DFT results

Task: estimate the r2SCAN meta-GGA result for orthorhombic U2TiO6 [Ccce].
Answer: volume 12.7 Å³ per atom

Q: What does PBEsol+DMFT at 600 K with a fixed double counting give for L12-ordered CoPd3 (double counting: fixed, kelvin: 600)?
A: The magnetic ions' share of the states at the poorer edge of the gap by DMFT, taken as 0 if there is no gap or a wide band sets it is 0.0 % and the mean lasting moment of the Co atoms by DMFT is 1.9 μB.

Q: What does MS2 give for GaBAs2 [P-4m2] (+2% biaxial strain in the (001) plane)?
A: The energy relative to the unstrained cell is 9.605 meV/atom and the mean in-plane stress, positive in tension is 4.287 GPa.

Q: What does r2SCAN fit to orders give for chalcopyrite CuFeS2 (transition: Néel)?
A: The Curie-Weiss temperature by the fit to orders is -1741 K.

Q: What does r2SCAN+D3 give for NaNH2 [Fddd]?
A: The formation energy is -0.45 eV per atom.
Measurements on NaNH2 (Fddd) find a formation enthalpy of -28.4 kcal/mol (298 K).

Q: What does r2SCAN+rVV10 give for orthorhombic Tl2HgGaTe5 [Imm2]?
A: The width of the clear window above the lowest plasmon is 0.00 eV, the width of the hyperbolic range of photon energy is 1.02 eV, the chroma C* is 2, the lightness L* is 66, the redness a* is -1 and the yellowness b* is 1.

Task: estimate the r2SCAN meta-GGA result for trigonal NaMn2P2 [P-3m1].
Answer: formation energy -0.59 eV per atom

Task: estimate the DFT (PBE) result for trigonal InGaAlP3 [P3m1].
Answer: electron effective mass 0.13 electron masses

Task: estimate the DFT (PBEsol) result for tetragonal ordered Ga0.5Al0.5N [P4/nmm] (remark: without LO-TO splitting).
Answer: highest zone-center phonon 714 cm⁻¹

Q: What does r2SCAN meta-GGA give for rhombohedral Na2RuNbO6 [R-3]?
A: The magnetic moment is 0.00 μB per atom.

Task: estimate the r2SCAN meta-GGA result for orthorhombic FeTc2O4 [Imm2].
Answer: formation energy -1.27 eV per atom

Q: What does r2SCAN meta-GGA give for tetragonal FePt2Zn [I4/mmm]?
A: The magnetic moment is 0.99 μB per atom.

Q: What does r2SCAN+rVV10 with independent particles and HSE06's gap, where absorption reaches 1 per μm give for orthorhombic In2ZrOF4 [Pnma]?
A: The photon energy at which absorption reaches 1 per μm is 2.90 eV.

Task: estimate the HSE06 hybrid DFT result for monoclinic NaLi3(SO4)2 [P2].
Answer: formation energy -1.92 eV per atom

Task: estimate the r2SCAN+rVV10 result for tetragonal Rb3MoOCl4 [P4/mmm].
Answer: computed band gap 0.00 eV

Q: What does r2SCAN+rVV10 give for monoclinic In2ThBr6 [C2/c]?
A: The formation energy is -1.43 eV per atom.

Q: What does r2SCAN meta-GGA give for ThFe4Al8 [I4/mmm]?
A: The density is 5.70 g/cm³, the energy above competing phases is -38 meV/atom, the cohesive energy is 4.46 eV/atom and the states at Fermi level is 0.49 per eV per atom.

Q: What does DFT-LDA give for Li2RhGa [F-43m]?
A: The density of states within about 0.2 eV of the Fermi level is 0.321 states/eV per atom and the mean Fermi velocity is 7.923 10⁵ m/s.

Task: estimate the r2SCAN meta-GGA result for hexagonal TiTaN2 [P-6m2].
Answer: elastic Debye temperature 629.3 K

Task: estimate the r2SCAN meta-GGA result for orthorhombic LaAu3In3Sn [Pmm2].
Answer: formation energy -0.52 eV per atom

Task: estimate the DFT (PBEsol) result for monoclinic LiV4N5 [C2/m].
Answer: magnetic moment 0.00 μB per atom

Task: estimate the r2SCAN meta-GGA result for tetragonal PbTiO3.
Answer: volume 13.1 Å³ per atom
Measurements on it find a volume of 12.67 Å³/atom (158 K, diffraction).

Task: estimate the DD-r2SCANH with spin-orbit coupling result for monoclinic ZnC4O4 [C2/m].
Answer: computed band gap 3.98 eV

Task: estimate the r2SCAN+rVV10 result for monoclinic P2TeO7 [P21/c].
Answer: computed band gap 4.91 eV